{"compound": "intermetallic TiAg₄", "space_group": "Immm", "method": "r2SCAN meta-GGA", "K0 [GPa]": 114}
{"compound": "copper tin telluride (Cu₂SnTe₃)", "space_group": "Imm2", "system": "(010)-oriented surface, outermost layer Te, subsurface Cu", "method": "r2SCAN+rVV10", "mean in-plane tensile surface stress [N/m]": 0.1}
{"compound": "RbCeSiS4", "space_group": "P21", "method": "r2SCAN+rVV10", "spontaneous magnetization [T]": 0.063}
{"compound": "intermetallic Nb₂Co₂Pt", "space_group": "P4/mbm", "method": "r2SCAN meta-GGA", "C11 [GPa]": 363, "C12 [GPa]": 141, "C13 [GPa]": 173, "C33 [GPa]": 319, "C44 [GPa]": 117, "C66 [GPa]": 130}
{"compound": "C1 Cd1 F1 O3 Rb1", "space_group": "P6̄c2", "system": "free carriers (electrons)", "method": "r2SCAN+SOC", "thermoelectric power (TEP) at 900 K with doping of 1e+18 per cubic centimetre [μV/K]": -563, "thermoelectric power (TEP) at 900 K with doping of 1e+19 per cubic centimetre [μV/K]": -366, "thermoelectric power (TEP) at 900 K with doping of 1e+20 per cubic centimetre [μV/K]": -181}
{"compound": "BaAgZnGe2", "space_group": "I-4m2", "method": "r2SCAN meta-GGA", "abs. cross section per particle volume (small sphere in water, 400–700 nm) [μm²/μm³]": 13, "abs. cross section per particle volume (small sphere in water, 700–1350 nm) [μm²/μm³]": 8.1}
{"compound": "Sc4AgGa3", "space_group": "P4/mmm", "method": "r2SCAN meta-GGA", "energy below which phonons contribute half of the electrical resistivity at 77 K [meV]": 5.9}
{"compound": "intermetallic LaIn₅Al", "space_group": "P4/mmm", "method": "r2SCAN meta-GGA", "lanthanum 5d density of states at the Fermi energy per eV per lanthanum atom": 0.50, "lanthanum 4f density of states at the Fermi energy per eV per lanthanum atom": 0.19, "indium 5s density of states at the Fermi energy per eV per indium atom": 0.10, "indium 5p density of states at the Fermi energy per eV per indium atom": 0.32, "aluminum 3p density of states at the Fermi energy per eV per aluminum atom": 0.13}
{"compound": "Sc8As4Se3", "space_group": "C2/m", "method": "r2SCAN meta-GGA", "atomic volume [A^3/atom]": 21.3}
{"compound": "intermetallic Sr₂YAu₄Ga₃", "space_group": "P4̄m2", "method": "r2SCAN meta-GGA", "ħω_p (intraband, unscreened) [eV]": 3.85, "smallest eigenvalue of the unscreened plasma frequency tensor [eV]": 2.93, "lowest plasmon energy ħω_pl [eV]": 11.70, "localized surface plasmon resonance quality factor −ε1/ε2 at 633 nm": 0.59, "solar absorptance at zero transmittance [%]": 36, "visible transmittance T_vis at a film thickness of 10 nm [%]": 28}
{"compound": "Cu3RuO5", "space_group": "P2/m", "method": "r2SCAN meta-GGA", "remark": "the magnetic order is undecided", "magnitude of the spin polarisation of the Fermi-level density of states [%]": 31}
{"compound": "K2Pt(CN)4", "space_group": "Pccn", "lab value": "volume = 19.88 Å³/atom (diffraction)", "method": "HSE06 hybrid DFT", "atomic volume [A^3/atom]": 21.1}
{"compound": "silver(111)/O-terminated PdCoO₂(0001) interface", "method": "r2SCAN+rVV10", "work of separation [J/m²]": 2.53, "metal–substrate work of adhesion Wa (not exceeding 2σ_metal) [J/m²]": 2.48, "Young's contact angle [degrees]": 0, "interfacial distance [Å]": 2.09}
{"compound": "Nb₃Te₄(101̄0) on top of silicon(100)", "method": "r2SCAN+rVV10 with HSE06 band edges", "remark": "this method failed a lab check: a barrier's change between two metals on one substrate", "n-type barrier height [eV]": 0.84, "p-type barrier height [eV]": 0.28}
{"compound": "In2 Na2 Se1 Te3", "space_group": "C2", "method": "r2SCAN+rVV10", "heat of formation [eV/atom]": -0.77}
{"compound": "Na2CdUBr8", "space_group": "P2/m", "method": "HSE06 hybrid DFT", "max. abs. magnetic moment per U atom (within atomic spheres) [μB]": 1.94}